Calculated properties

chromium heminitride [Pbcn]
functional: DFT-PBEsol
volume: 9.3 Å³/atom
experiment: Cr2N (P-31m): volume = 9.97 Å³/atom (diffraction)

PbInScBr6 [P312]
functional: DFT-r2SCAN
volume: 36.4 Å³/atom

RbCl2F7 [P-1]
functional: DFT-r2SCAN
volume: 16.7 Å³/atom

ZrIrAl [P-62m]
functional: DFT-r2SCAN
volume: 17.4 Å³/atom

MgCuLiSiO4 [C222_1]
functional: DFT-HSE06
volume: 11.1 Å³/atom

Fr2MnS2 [Ibam]
functional: r2SCAN+rVV10
volume: 33.4 Å³/atom

NpRhKSe3 [P2_1/m]
functional: r2SCAN+rVV10
volume: 27.6 Å³/atom

CoRh6Pt [C2/m]
functional: DFT-r2SCAN
volume: 13.7 Å³/atom

SnZn3Pd4Ba2 [P-4m2]
functional: DFT-r2SCAN
volume: 21.8 Å³/atom

TlNa2Br5 [Cmcm]
functional: r2SCAN+rVV10
volume: 33.4 Å³/atom

Ba4HfRu3O12 [R-3m]
functional: DFT-r2SCAN
volume: 14.0 Å³/atom

GaNi2V2 [Cmmm]
functional: DFT-r2SCAN
volume: 12.3 Å³/atom

AgAu2Mg3 [P4/mmm]
functional: BEEF-vdW
volume: 18.7 Å³/atom

AlMoSbO6 [P-31c]
functional: DFT-r2SCAN
volume: 10.5 Å³/atom

diamond-structure elemental lead [Fd-3m]
functional: PET-MAD-S 1.6 (machine-learned potential)
volume: 41.4 Å³/atom
experiment: Pb (Fm-3m): volume = 30.32 Å³/atom (diffraction)

TaNi14Ga [P4/mmm]
functional: DFT-r2SCAN
volume: 11.1 Å³/atom